crystal  space group  case  method  remark  theoretical bandgap [eV]  measured
hexagonal Ba3LaTc2O9  P63/mmc  -  HSE06 hybrid DFT  -  0.0  -
monoclinic CsRb3Au2HCl  Pm  -  HISS  -  3.1  -
C20H28Br2N8  P-1  -  HSE06 hybrid DFT  -  3.8  -
Cu2AgSn4  R-3m  -  r2SCAN meta-GGA  -  0.0  -
PbSi2Ge2  Cm  on the lattice of SnSi2Ge2  DFT (PBEsol)  -  0.0  -
orthorhombic Si2ON2  Cmc21  -  DFT (PBEsol)  -  4.9  -
monoclinic Pd2Zn3Al2  C2/m  (100) face, thickness t = 8.7 Å  r2SCAN meta-GGA  -  0.0  -
monoclinic SrCuInSe3  P21/m  (010) face, thickness t = 6.1 Å  HISS+SOC  -  2.1  -
trigonal Pb3Hg3S4Te2  P3m1  -  r²SCAN+rVV10  -  0.0  -
triclinic C13H14BN3O  P1  -  HSE06 hybrid DFT  -  5.7  -
monoclinic YbYGe2O7  C2  -  HSE06 hybrid DFT  -  5.1  -
BiMn3O8  P4332  -  r²SCAN+U  -  1.0  -
orthorhombic CeYTe6  Amm2  -  HSE06 hybrid DFT  -  0.0  -
hexagonal MgAuB4  P6/mmm  (2+2) SL  TPSS  -  0.0  -
monoclinic GaAl2Sb3  Cc  -  GW (G0W0@r²SCAN)  -  1.8  -
Heusler Co2MnGa  Fm-3m  +0.8% [110] uniaxial strain  LDA+SOC  -  0.0  unstrained Co2MnGa (Fm-3m): band gap 0 eV (a metal, no gap)
monoclinic TlSbF6  C2/m  -  DFT (PBEsol)  -  4.2  -
orthorhombic B3PN2  Cmcm  -  r²SCAN50  doubtful: the cells may differ in a second way, such as a distortion that only some of them made, so their differences needn't come from the stated change  3.7  -
triclinic La4Co3FeO12  P-1  -  HSE06 hybrid DFT  -  2.3  -
LuVxCr1−xO3 (x = 0.75)  Pnma  statistically disordered mixed crystal  HSE06 hybrid DFT  -  2.5  -
HP3-SiS2  -  applied [110]–[001] shear of +3.6%  PBEsol+D3(BJ)  -  2.5  -
tetragonal MgIrGa  I4mm  under biaxial strain of +2% in the (001) plane  r2SCAN meta-GGA  -  0.0  -
SiC  P-6m2  +1% uniaxial strain along [11-20], other dimensions held  vdW-DF3-opt1  -  1.5  unstrained SiC (2H, P63mc): band gap 3.33 eV
YbCoO3  Pnma  -  HSE06 hybrid DFT  -  3.1  -